Computed values

Compound & Symmetry & System & Functional & Remark & Result & experiment \\
\hline
(100)-oriented MgPdGa surface & Pnma, no. 62 & 11.6-Å-thick slab & HSEsol & - & calculated band-gap energy 0.00 eV & - \\
ZrSiO$_{4}$ glass & - & H$_\text{O}$, site average at E$_{F}$ = E$_{v}$, μ values from the H$_{2}$ and O$_{2}$ molecules & hybrid DFT (HSE06) & this method failed its lab check; a learned potential made the glass; the carrier often lies away from the defect & formation energy of the 0 charge state 5.67 eV; formation energy of the -1 charge state 10.21 eV & - \\
Rb4InBr5 & I4 & - & hybrid DFT (HSE06) & - & calculated smallest direct gap 3.92 eV; bandgap calculated with spin–orbit coupling (SOC) 3.85 eV & - \\
Rb$_{4}$PrAc$_{3}$O$_{8}$ & R$\bar{3}$m, no. 166 & - & r2SCAN shifted to the HSE06 gap & - & n(0) 1.85; high-frequency dielectric constant 3.41; optical constant n at 589 nm 1.88; birefringence Δn at long wavelengths 0.071; refractive-index anisotropy at 589 nm 0.079; Abbe number V$_{d}$ 34 & - \\
ScPd$_{2}$Al$_{2}$ & C2/m, no. 12 & - & DFT (r2SCAN) & - & bulk elastic modulus 115 GPa & - \\
HfRhGe & Pnma & - & DFT (r2SCAN) & - & C11 284 GPa; C12 131 GPa; C13 118 GPa; C22 276 GPa; C23 164 GPa; C33 313 GPa & - \\
ZnBeTe$_{2}$ & Pmc2$_{1}$, no. 26 & - & r2SCAN+rVV10 and r2SCAN & - & effective e$_{33}$ along the optimum direction 0.19 C m⁻²; piezoelectric coefficient d$_{33}$ maximized over crystal orientation 1.8 pC/N; maximum shear piezoelectric coefficient d 2.0 pC/N; hydrostatic charge coefficient d$_{h}$ (absolute value) 0.6 pC/N; longitudinal g$_{max}$ 20.9 mV m/N; largest squared thickness coupling factor 0.3 % & - \\
SrAgO$_{2}$ & Cmmm, no. 65 & - & MACE-MPA-0 (machine-learned potential) & - & bulk elastic modulus 79 GPa & - \\
Ti$_{20.3}$Hf$_{13}$O$_{66.7}$ glass & - & - & r2SCAN+rVV10 & a learned potential made the glass & harmonic lattice specific heat C$_{V}$ at 500 K 0.504 J/(g K); harmonic lattice specific heat C$_{V}$ at 600 K 0.523 J/(g K) & - \\
Sr2BN2Cl & Pnma & - & DFT (r2SCAN) & - & m$_{h}$* (∥ a) 1.3 m0; hole mass along the b-axis 6.5 m0; effective hole mass along the crystallographic c axis 8.8 m0 & - \\
beta-ZrI$_{2}$ & - & - & HSE06 + SOC & - & intrinsic Seebeck coefficient at 600 K with DOS scattering 290 μV K⁻¹; intrinsic Seebeck coefficient at 900 K with DOS scattering 78 μV K⁻¹ & - \\
pectolite (NaCa$_{2}$Si$_{3}$O$_{8}$(OH)) & - & V$_\text{Na}$, defect formation energy minimized over growth conditions & r2SCAN with HSE06 band edges & further charges may be stable & ΔE$_{f}$(q = 0) with the Fermi energy at the VBM 1.40 eV; ΔE$_{f}$(q = -1) with the Fermi energy at the VBM 3.31 eV & - \\
Sr$_{3}$La$_{2}$N$_{4}$ & C2/m, no. 12 & - & DFT (r2SCAN) & - & ratio of bulk to shear moduli (K/G) 1.71; compressional wave velocity 4.16 km/s; transverse sound velocity 2.38 km/s; average acoustic velocity 2.65 km/s; Debye temperature 283 K; minimal lattice thermal conductivity (k$_{min}$) 0.64 W/m-K & - \\
C6H24F2N12O10P2 & P1 & - & r2SCAN+rVV10 & - & cell volume per atom 8.8 Å³/atom & volume 9.43 Å³/atom (297 K, diffraction) \\
Mg2Sc3CrS8 & R-3m & - & DFT (r2SCAN) & - & calculated band-gap energy 1.89 eV & - \\
Rb3SbF6 & R3 & +2% biaxial strain in the (0001) plane & PBEsol+D3(BJ) & doubtful & m$_{h}$* (harmonic average over directions) 6.914 m0 & - \\
K$_{2}$Ag & P6/mmm, no. 191 & - & DFT (r2SCAN) & - & CIE 1976 lightness 81; CIELAB a* -3; color parameter b* 4; CIELAB chroma C* 5 & - \\
Al2SiS & I-42d & - & DFT (r2SCAN) & - & E$_{hull}$ 77 meV/atom; E$_{coh}$ 4.14 eV/atom; density 2.19 g cm⁻³ & - \\
Fe2TiSi & Fm-3m & Ti vacancy & r2SCAN with HSE06 band edges & - & zero-phonon line for hole capture in charge state -4 1.10 eV; structural relaxation energy after a defect of charge -4 captures a hole 0.28 eV; ⟨ħω⟩ (h⁺ capture, initial q = -4) 24 meV; lower bound on the electron–phonon coupling strength (Huang–Rhys S) for hole capture at defect charge -4 12.0; classical hole capture barrier (q = -4) 0.59 eV; PL peak position for radiative hole capture by the -4 charge state 0.82 eV & - \\
ordered Ba$_{3}$GaI$_{1.5}$Br$_{0.5}$ & C2/m, no. 12 & - & r2SCAN+rVV10 & - & N(E$_{F}$) 0.39 per eV per atom & - \\
EuNiIn$_{2}$ & Cmcm, no. 63 & - & DFT (r2SCAN) & - & C44 31.4 GPa; C55 58.7 GPa; C66 30.1 GPa & - \\
SiO$_{2}$ & P2$_{1}$/c, no. 14 & - & DFT (r2SCAN) & - & C11 29.7 GPa; C12 2.6 GPa; C13 15.0 GPa; C22 44.1 GPa; C23 -10.2 GPa; C33 40.5 GPa & - \\
TlAg$_{2}$RhF$_{6}$ & R$\bar{3}$, no. 148 & - & DFT (r2SCAN) & - & principal EFG component V$_{zz}$ at the F site 13.2 ×10²¹ V/m²; η$_{Q}$(F) 0.28 & - \\
Y$_{2}$BiNpO$_{8}$ & Cmmm, no. 65 & - & hybrid DFT (HSE06) & - & calculated band-gap energy 1.24 eV & - \\